We ran HSE06 on Sr2Cu3O5 [Cmmm] and found that its calculated energy band gap is 2.62 eV.
When a (010)-oriented ordered MnP$_{0.5}$As$_{0.5}$ surface [Pmn2$_{1}$] (10.6 Å thin film) is calculated with PBEsol+DMFT, the calculated energy band gap is 0.00 eV.
When CsCuPaS$_{4}$ [P2$_{1}$/m] is calculated with HSE06, the calculated energy band gap is 0.00 eV.
We ran WC on a (010) film of InBi (about 8 Å thick (on the ordered crystal's own axes), with Tl for the outermost In) and found that its calculated energy band gap is 0.00 eV.
We ran r²SCAN+rVV10 on Rb$_{2}$KUSe$_{4}$ [P2/m] and found that its calculated energy band gap is 0.86 eV.
We ran GW (G₀W₀@r²SCAN) on alpha-Zn3(PO4)2 [C2/c] and found that its calculated energy band gap is 6.94 eV.
When KCaTiBr$_{6}$ [C2/c] is calculated with HSE06, the calculated energy band gap is 2.67 eV.
We ran r2SCAN on Sc$_{5}$WRu$_{6}$ [Cmmm] and found that its calculated energy band gap is 0.00 eV.
When 9R-BaRuO3 [R-3m] is calculated with SOGGA11, the calculated energy band gap is 0.00 eV.
When TlZnRuF$_{6}$ [Imma] is calculated with HSE06, the calculated energy band gap is 2.59 eV.
We ran HSE06 on CuAu$_{2}$InO$_{6}$ [C2/c] and found that its calculated energy band gap is 1.86 eV.
When NaInTe2 [I4/mcm] is calculated with revPBE, the calculated energy band gap is 0.73 eV.
When DyPaNi$_{2}$B$_{8}$ [I4/mmm] is calculated with r2SCAN (remark: 4f levels left out), the calculated energy band gap is 0.00 eV.
We ran r2SCAN on CePdGe [P6$_{3}$/mmc] and found that its calculated energy band gap is 0.00 eV.
Experiment gives unstrained K2ThCu2S4 (C2/m) a band gap of 2.17 eV (optical measurement). When K2ThCu2S4 [C2/m] (+1.5% biaxial strain in the (100) plane) is calculated with HSE06, the calculated energy band gap is 2.09 eV.
We ran HSE06 on AlTaS$_{4}$ [P2/m] and found that its calculated energy band gap is 0.57 eV.
When GeClF3 [P21] is calculated with HSE06, the calculated energy band gap is 6.28 eV.
We ran HSE06 on RhPd$_{2}$Ag [P4/mmm] and found that its calculated energy band gap is 0.00 eV.
We ran HSE06 on monoclinic Ca2FeMoO6 [C2/m, No. 12] and found that its calculated energy band gap is 0.99 eV.
We ran HSE06 on Na5CoO2(CO3) [P2] and found that its calculated energy band gap is 2.73 eV.
Experimentally, MnO2 (β) has a band gap of 0.26 eV (thermal gap from intrinsic conduction, intrinsic conductivity vs temperature). When ramsdellite MnO2 [Pnma] is calculated with HSE06, the calculated energy band gap is 3.04 eV.
We ran HSE06 on the (110) surface of NbW4 [C2/m] (12.7 Å film) and found that its calculated energy band gap is 0.00 eV.
When Cs2GeSi [I-4c2] is calculated with HSE06, the calculated energy band gap is 1.62 eV.
We ran HISS on Sc4SbTe4 [C2/m] (+2% uniaxial strain along [001]) and found that its calculated energy band gap is 0.00 eV.
When SrFeN$_{2}$ [P$\bar{1}$] is calculated with HSE06, the calculated energy band gap is 1.02 eV.
When a (10$\bar{1}$0)-oriented LuRhSn surface [P$\bar{6}$2m] (19.5 Å thin film) is calculated with HSE06, the calculated energy band gap is 0.00 eV.
We ran HSE06 on Li6Ce2UN6 [P-31m] and found that its calculated energy band gap is 0.00 eV.
Experiment gives unstrained GaN (P63mc) a band gap of 3.5 eV (bulk). We ran N12-SX on GaN (gallium mononitride) (uniaxial ε_[1$\bar{1}$00] = +2.4%, ε$_{⊥}$ = 0) and found that its calculated energy band gap is 3.24 eV.
We ran WC on ZrMn$_{6}$Ge$_{6}$ [P6/mmm] (parallel (FM) spin order) and found that its calculated energy band gap is 0.00 eV.
We ran HSE06 on Na$_{3}$Cd$_{2}$RhO$_{6}$ [C2/m] and found that its calculated energy band gap is 1.04 eV.
As measured, TlSbS2 (P-1) has a band gap of 1.42 eV (thermal gap, conductivity vs temperature). We ran HISS on weissbergite (thallium antimony disulfide) (geometry optimized at the r²SCAN+rVV10 level) and found that its calculated energy band gap is 2.08 eV.
When Mg(VO)$_{4}$(PO$_{4}$)$_{4}$ [P1] is calculated with HSE06, the calculated energy band gap is 1.60 eV.